## NaSrCoH6 (F-43m)
r2SCAN shifted to the HSE06 gap results
energy at which direct absorption first reaches 10 per micrometre: 6.12 eV
coefficient of direct absorption for 589 nm light: 0.00 per μm
ideal PCE at 0.5 μm absorber thickness (direct transitions only): 0.0 %

## bilayer with MoTeS on top of PtSTe
r2SCAN+rVV10 with HSE06 band edges results
remark: this method failed a lab check: barrier for holes
valence band lineup (PtSTe measured from MoTeS): 1.05 eV

## ordered WTe₀.₅Se₁.₅ (#156)
r2SCAN+rVV10 and r2SCAN results
remark: signs depend on the cell's orientation
piezoelectric stress coefficient e15: -0.03 C m⁻²
piezoelectric stress coefficient e22: 0.03 C m⁻²
piezoelectric stress coefficient e31: -0.02 C m⁻²
piezoelectric stress coefficient e33: -0.15 C m⁻²

## ScSF (#59)
RPA@r2SCAN results
E_form: -2.98 eV/atom

## AlCrRu₂ (#123)
r²SCAN results
DOS(E_F): 0.44 per eV per atom

## RbKOHBr (#11)
r²SCAN results
electronic band gap at the r2SCAN level without SOC: 4.21 eV

## Pt9AuSn2 (P4/mmm)
HSE06 results
remark: without LO-TO splitting
highest phonon wavenumber at q = 0 (without LO–TO splitting): 181 cm-1

## Sn₄Cu₄Tb₃ (#71)
r²SCAN results
wavelength of the dip in R(λ): 610 nm
reflectivity at the dip wavelength: 45 %

## Sn₂VS₆ (#12)
r2SCAN+D3(BJ) results
electronic density of states near the Fermi level (within about 0.2 eV): 0.138 states/eV per atom
near-E_F spin polarization: 83.06 %
G_H: 22.10 GPa
VRH Young's modulus: 55.36 GPa
maximum local spin moment: 1.127 μ_B
Poisson's ratio from the Hill-averaged bulk and shear moduli: 0.252

## tI32-BaGe₃
PBEsol results
elastic modulus C33: 110.0 GPa
elastic modulus C44: 38.39 GPa
Poisson's ratio from the Hill-averaged bulk and shear moduli: 0.203
polycrystalline longitudinal sound velocity: 4.065 km/s
transverse elastic wave velocity in the polycrystal: 2.481 km/s
θ_D from elastic constants: 285.1 K
experiment: Debye temperature 266 K (polycrystal, calorimetric, normal-state heat capacity)

## SnSc₄Se₃ (#139)
HSE06 results
calculated band gap E_g: 0.00 eV

## L12 Al₃Dy
r²SCAN results
ω_p: 6.13 eV
RMS Fermi velocity: 10.3 ×10⁵ m/s
figure of merit ρ_0λ: 14.1 ×10⁻¹⁶ Ω m²